Calculated properties

RaBaH4 in Pmc21 (element: H, temperature: 600, vacancies: 2) was studied in PET-MAD corrected by rev-vdW-DF2, by classical dynamics (remark: the mean slope of a curved Arrhenius plot), where its activation energy of H's diffusion with 2% of its sites empty, in dynamics under a potential corrected by DFT equals 0.36 eV. A free-standing 2D crystal of Si4H (H → Cl in the outermost H layer) was studied in HSE06@PBE, where its calculated band gap equals 1.53 eV. As measured, LaBi2O4Cl (P21/c) has a band gap of 2.79 eV (powder, optical absorption edge). Within HSE06@PBE, LaBi2O4Cl in P4/mmm is found to have a calculated band gap of 2.17 eV. Within SevenNet-l3i5 (machine-learned potential), NiAs-type SnCu in P63/mmc (+2.4% biaxial strain in the (0001) plane, other dimensions held) is found to have an energy relative to the unstrained cell of 10.73 meV/atom and a mean in-plane stress, positive in tension of 3.484 GPa.